When orthorhombic Pu₂O₂Cl₅ [Cmmm] is calculated with r2SCAN+U, the calculated band gap E_g is 0.00 eV. When the cubic VN(100)/cubic SrTiO₃(100) interface is calculated with r2SCAN+rVV10, the minimum distance across the interface d_min is 2.02 angstrom and the dipole potential step across the interface is -0.29 eV. When the monoclinic HfO₂(10-1)/monoclinic Te₂O₅(001) interface is calculated with r2SCAN+rVV10, the W_sep is 1.29 J m⁻², the minimum distance across the interface d_min is 1.94 angstrom and the dipole potential step across the interface is -1.35 eV. We ran DFT-r2SCAN on monoclinic Pt₃Pd₄Mn₂ [C2/m] (remark: metallic, and in good metals electrons carry most of the heat) and found that its ratio of bulk to shear moduli (K/G) is 2.88, its compressional wave velocity is 4.46 km/s, its S-wave velocity V_S is 2.17 km/s, its Debye sound velocity v_D is 2.44 km/s, its T_Debye is 295 K and its amorphous limit of the lattice thermal conductivity is 0.81 W m-1 K-1. When a tetragonal Pd₂RuTa(0 0 1) slab [I4/mmm] is calculated with DFT-r2SCAN, the vacuum work function is 4.27 eV. We ran DFT-r2SCAN on tetragonal Al₆PtCa [P4/mmm] and found that its atomic volume is 19.4 A^3/atom. We ran DFT-r2SCAN on a tetragonal Zn₃HoCa₂(0 0 1) slab [P4/mmm] and found that its surface energy per unit area is 0.98 J m⁻². As measured, Cu2ZnGeS4 (I-42m) has a band gap of 2.25 eV (stannite, 300 K, direct). We ran HSE03 on stannite copper zinc germanium sulfide and found that its calculated band gap E_g is 1.48 eV. We ran HSE06 + SOC on free carriers (electrons) in orthorhombic Ga₅P₃Se₃ [Pmm2] and found that its Seebeck coefficient (1e+18 cm⁻³ doping, 600 K) is -451 μV K⁻¹, its Seebeck coefficient (1e+19 cm⁻³ doping, 600 K) is -267 μV K⁻¹, its Seebeck coefficient (1e+20 cm⁻³ doping, 600 K) is -153 μV K⁻¹ and its Seebeck coefficient (1e+21 cm⁻³ doping, 600 K) is -81 μV K⁻¹. Experiment gives Fe3N (P6322) an ordered moment of 2 μB (powder, for Fe, SQUID magnetometry). When Fe3N [P6322] (spins up-up-down-down) is calculated with DFT-r2SCAN, the largest single-site spin moment (m_max) is 2.603 μ_B. When K2BO2(OH) [Pnma] is calculated with DFT-HSE06, the calculated band gap E_g is 5.30 eV. We ran r2SCAN with HSE06 band edges on a missing P atom in monoclinic Sn₂Be₂As₃P [C2] and found that its (+/0) level relative to the valence band maximum is 0.44 eV, its (+/0) level's depth below the conduction band minimum is 0.92 eV, its (0/−) level relative to the valence band maximum is 0.82 eV and its (0/−) level's depth below the conduction band minimum is 0.55 eV. In the lab, Na3Sb (P63/mmc) shows a = 5.355, c = 9.496 Å (Na3As type). We ran r2SCAN+rVV10 on hexagonal sodium antimonide [P6₃/mmc] and found that its lattice parameter a is 5.305 angstrom and its lattice constant c is 9.436 angstrom. When the (001) surface of Cu2GaAlTe4 [I-4] (ending in Ga (out of CuGa) over 2 Te, from the bulk band edges) is calculated with DFT-HSE06, the valence band maximum below the vacuum level is 5.05 eV. When hexagonal Pb₃La₅P [P6₃/mcm] is calculated with r2SCAN + SOC (remark: The undoped crystal's own electrons and holes change the coefficient by 10 μV/K or more up to 10²⁰ per cm³ at 300 K, up to 10²¹ at 600 K and up to 10²¹ at 900 K, and the second set's often at heavier doping and lower temperature too. Those values, of which some even have their sign reversed, hang on the gap, and on giving electrons and holes the same relaxation time. r2SCAN can close a real gap. HSE06 gives these bands no gap), the Seebeck coefficient α at room temperature without doping is -43 μV K⁻¹, the Seebeck coefficient α at 600 K without doping is -31 μV K⁻¹ and the Seebeck coefficient α at 900 K without doping is -37 μV K⁻¹. We ran DFT-r2SCAN on the (001) surface of CuSeO4 [P21/m] (ending in O (out of SeO) over Se (out of SeO) and 2 O) and found that its on-site magnetic moment μ of the outermost Cu atoms is 0.67 μ_B. When Sr3Al2MoO9 [P-3m1] is calculated with DFT-r2SCAN, the average on-site force constant of Sr is 122 N/m, the average on-site force constant of Al is 286 N/m, the average on-site force constant of Mo is 626 N/m and the average on-site force constant of O is 216 N/m. We ran DFT-r2SCAN on Pd6As2Se [C2/m] and found that its EFG tensor eigenvalue V_zz for As is 3.28 ×10²¹ V/m², its arsenic electric field gradient (EFG) asymmetry parameter is 0.31, its absolute value of the nuclear quadrupole coupling constant of arsenic is 24.6 MHz, its highest ν_NQR(As) is 12.5 MHz, its EFG tensor eigenvalue V_zz for Se is -21.6 ×10²¹ V/m² and its selenium electric field gradient (EFG) asymmetry parameter is 0.22. We ran DFT-r2SCAN on tetragonal SnInCoLa₂ [P4/mmm] and found that its N_5d(E_F) of La in states/(eV·La atom) is 0.56, its N_4f(E_F) of La in states/(eV·La atom) is 0.088, its N_3d(E_F) of Co in states/(eV·Co atom) is 0.26, its N_5s(E_F) of In in states/(eV·In atom) is 0.066, its N_5p(E_F) of In in states/(eV·In atom) is 0.27 and its N_5s(E_F) of Sn in states/(eV·Sn atom) is 0.033. When hexagonal CaBaOTe [P6₃mc] is calculated with DFT-PBEsol, the atomic volume is 29.8 A^3/atom. We ran DFT-r2SCAN on V6GeAs [Pm-3] and found that its average V Bader charge is 0.48 e, its average Ge Bader charge is -1.39 e and its average As Bader charge is -1.49 e. When LaRhSi [P213] is calculated with DFT-r2SCAN, the atomic volume is 21.8 A^3/atom. When Ti3SiC2 [P63/mmc] is calculated with DFT-r2SCAN, the elongation ratio of the Wulff shape is 1.37, the Wulff shape flatness is 1, the proportion of the equilibrium particle surface occupied by the dominant facet type is 46 %, the surface energy weighted by Wulff facet area fractions is 2.383 J m⁻², the formation energy of a 5-nanometer particle is -0.697 eV atom⁻¹ and the sphericity of the Wulff shape is 0.93. When orthorhombic calcium orthostannate [Pnma] is calculated with DFT-PBEsol, the formation energy is -2.48 eV atom⁻¹.